Computed values

| formula | symmetry | case | experiment | method | cell volume per atom [Å³ per atom] |
|---|---|---|---|---|---|
| ScMg6 | R-3m | - | - | r²SCAN | 22.7 |
| AlTi2ZrSi | I4/mmm | - | - | r²SCAN | 17.1 |
| YPtP | P-6m2 | - | - | r²SCAN | 19.0 |
| CsAlTiS4 | I-4 | - | - | r2SCANh | 29.8 |
| KF | Fm-3m | - | volume 19.11 Å³/atom (diffraction) | rSCAN | 18.5 |
| YKS2 | R-3m | - | volume 25.54 Å³/atom (293 K, diffraction) | PET-OMAD-S (machine-learned potential) | 25.0 |
| AlB2-type zirconium boride | P6/mmm | +0.5% biaxial strain in the (10-10) plane | unstrained ZrB2 (P6/mmm): volume 10.18 Å³/atom (diffraction) | optB86b-vdW | 10.3 |
| RuB2-type osmium diboride | - | +2.4% biaxial strain in the (010) plane | unstrained OsB2 (Pmmn): volume 9.14 Å³/atom (diffraction) | GGA-PBE | 9.6 |
| Zn3MgCa2 | P4_132 | - | - | r²SCAN | 21.3 |
| K5RbS3 | Imm2 | - | - | r2SCAN+rVV10 | 34.0 |
| SrY2IrPt | Pmmn | no spin | - | r2SCAN+rVV10 | 27.6 |
| RbNb2O4 | Cmc21 | - | - | r²SCAN | 15.3 |